When AgEuGe2Pt (space group I-4m2, No. 119) is calculated with r²SCAN (remark: not the ground state), the atomic volume is 19.9 Å^3/atom. When Ca5Hg3 (space group I4/mcm, No. 140) is calculated with r²SCAN, the atomic volume is 30.7 Å^3/atom. In the lab, Ca5Hg3 (I4/mcm) shows a volume of 30.81 Å³/atom (diffraction). When GaNaSTe (space group Ima2, No. 46) (at 4.5 GPa) is calculated with HSE06 (remark: doubtful: two programs disagree under PBEsol), the atomic volume is 22.1 Å^3/atom. We ran r2SCAN+rVV10 on LiSrBrCl2 (space group P21/m) and found that its atomic volume is 27.6 Å^3/atom.